| Compound | Symmetry | System | Method | Remark | Result | measured |
|---|---|---|---|---|---|---|
| BaEr2Se4 | Pnma | - | r2SCAN+rVV10 | - | electron density of states mass 0.53 m_e; effective density of conduction states at 300 K 9.6e+18 per cm³; distance to the next conduction band 0.27 eV; hole mass 0.71 m_e; hole density of states mass 1.1 m_e; effective density of valence states at 300 K 2.9e+19 per cm³ | - |
| MgZr2Au2 | P4/mbm | - | r²SCAN | - | states at the Fermi level 0.62 per eV per atom | - |
| C15 TmIr2 | - | - | r²SCAN | - | mean Bader basin volume (Tm) 14.0 Å³; mean Bader basin volume (Ir) 19.1 Å³ | - |
| NiTe2 | Pnnm | - | r²SCAN | - | volume 23 Å³ per atom | NiTe2 (P-3m1): volume = 22.94 Å³/atom (diffraction) |
| LaSn | Cmcm | - | r²SCAN | - | states at Fermi level with spin-orbit coupling 0.73 per eV per atom | - |
| Rb3La3PaSe8 | R-3m | - | r2SCAN+rVV10 | - | energy above hull 22 meV/atom; cohesive energy 4.90 eV/atom; density 4.81 g/cm³; formation energy with spin-orbit coupling -1.986 eV/atom | - |
| LiScZr11O23 | P1 | - | r²SCAN | - | shear modulus 90 GPa; Young's modulus 233 GPa | - |
| C12H12Cl2CuN8O8 | C2/m | - | r2SCAN+rVV10 | - | nearest neighbours (N–H) 1.02 Å; nearest neighbours (C–H) 1.08 Å; nearest neighbours (C–N) 1.32 Å; nearest neighbours (C–C) 1.37 Å; nearest neighbours (O–Cl) 1.44 Å; nearest neighbours (Cu–N) 1.99 Å | - |
| CdAlSbTe | R3m | - | r2SCAN+rVV10 | - | formation energy -0.4 eV per atom | - |
| Ba2PdH4 | Pnma | - | r²SCAN | - | strongest infrared line 422 cm-1; strongest infrared line's intensity 1037 km/mol; total infrared intensity 7766 km/mol; highest polar longitudinal frequency 1333 cm-1 | - |
| KNbOI4 | C2 | - | a calculation of effective masses (r2SCAN on HSE06's structure, without spin-orbit coupling) | - | density-of-states mass of the electrons 2.35 mₑ; density-of-states mass of the holes 3.83 mₑ; mean hole mass 1.35 mₑ; electrons' least distance to the next band, among the states near their edge 1.24 eV; electron mass in the lightest direction 0.72 mₑ; electron mass in the heaviest direction 7.80 mₑ | - |
| Ba3Co4Si16 | I4/mmm | - | r²SCAN | - | states at the Fermi level per eV per atom of its element (Ba 5d) 0.33; states at the Fermi level per eV per atom of its element (Co 3d) 0.73; states at the Fermi level per eV per atom of its element (Si 3p) 0.43 | - |
| C14H16BrNO4 | P2_1 | - | r2SCAN+rVV10 | - | energy above hull 221 meV/atom; cohesive energy 4.80 eV/atom; density 1.65 g/cm³ | - |
| Rb2IrAgH6 | P-3m1 | - | r²SCAN | - | nearest neighbours (Ir–H) 1.68 Å; nearest neighbours (Ag–H) 2.25 Å; nearest neighbours (Rb–H) 2.98 Å | - |
| Rb2LiIrBr6 | P-3m1 | -1.2% biaxial strain in the (11-20) plane | r2SCAN+SOC | - | volume 30 Å³ per atom | - |
| amorphous Nb/Hf-doped Ta2O5 (12 cation % Nb and 10 cation % Hf) | - | - | r2SCAN+rVV10 | a learned potential made the glass; this method failed its lab check; its conductivities tend to be low | Allen-Feldman thermal conductivity (100 K) 0.357 W/(m K); Allen-Feldman thermal conductivity (150 K) 0.477 W/(m K); Allen-Feldman thermal conductivity (200 K) 0.563 W/(m K); Allen-Feldman thermal conductivity (250 K) 0.626 W/(m K); Allen-Feldman thermal conductivity (400 K) 0.736 W/(m K); Allen-Feldman thermal conductivity (500 K) 0.772 W/(m K) | - |